[a dielectric-dependent hybrid with spin–orbit coupling] β-(AlₓGa₁₋ₓ)₂O₃ (x = 0.625)/β-(InₓGa₁₋ₓ)₂O₃ (x = 0.125) heterojunction on a (001) β-Al₀.₂₅Ga₁.₇₅O₃ substrate (remark: this method failed a lab check: barrier for holes): VBO (first layer − the second layer) = -0.217 eV
[PBEsol] rubidium thallium tantalum selenide (Rb₂TlTaSe₄) (No. 121): C11 = 35.01 GPa, C12 = 5.53 GPa, C13 = 5.27 GPa, C33 = 54.84 GPa, C44 = -0.78 GPa
[r²SCAN+U] NiPtGeO6 (P-31c), at 300 K (remark: metallic, and in good metals electrons carry most of the heat; the lattice part leaves out scattering by electrons, so may be too high): lattice thermal conductivity κL in the a direction = 15 W/m·K, κph ∥ b = 15 W/m·K, lattice thermal conductivity along the c axis = 8.3 W/m·K
[r²SCAN shifted to the HSE06 gap] Ba3YRu2O9 (P63/mmc): n(0) = 2.43, high-frequency dielectric constant ε∞ = 5.90, real refractive index (589 nm) = 2.31, Δn(λ → ∞) = 0.340, birefringence value (Δn) at λ = 589 nm = 0.785, direct absorption edge (α = 1 μm⁻¹) = 1.72 eV
[r²SCAN+rVV10] K₆O₂IBr (No. 123): electron effective mass for density of states calculations = 0.37 m_e, 300 K effective density of conduction-band states NC = 5.6e+18 per cm³, energy distance from the lowest conduction band to the next = 1.10 eV, effective mass of holes = 1.9 m_e, hole density-of-states effective mass = 4.9 m_e, effective density of states for holes at room temperature = 2.7e+20 per cm³
[r2SCAN] NiHf8Te6 (Pmmn): Ni 3d PDOS per atom integrated over occupied states = 8.7, occupied Ni 3d band centre relative to EF = -2.59 eV, Hf 5d PDOS per atom integrated over occupied states = 3.1, occupied Hf 5d band centre relative to EF = -2.24 eV, Te 5s PDOS per atom integrated over occupied states = 1.7, occupied Te 5s band centre relative to EF = -12.18 eV
[r²SCAN+rVV10] lithium samarium thulium telluride (Li₄SmTm₃Te₈) (No. 166) (remark: 4f levels left out): hull distance = 6 meV atom⁻¹, calculated density = 6.31 g/cm³, SOC-corrected formation energy = -1.494 eV per atom
[r²SCANh] trigonal trimagnesium dibismuthide: modulus of elasticity in shear (isotropic) = 16.8 GPa, orientation-averaged Young's modulus = 44.4 GPa, effective isotropic Poisson ratio = 0.324, C11 = 72.3 GPa, C12 = 36.0 GPa, C13 = 20.4 GPa [experimental value: shear modulus = 13.4 GPa (resonant ultrasound spectroscopy), Young's modulus = 36 GPa (by resonant ultrasound spectroscopy)]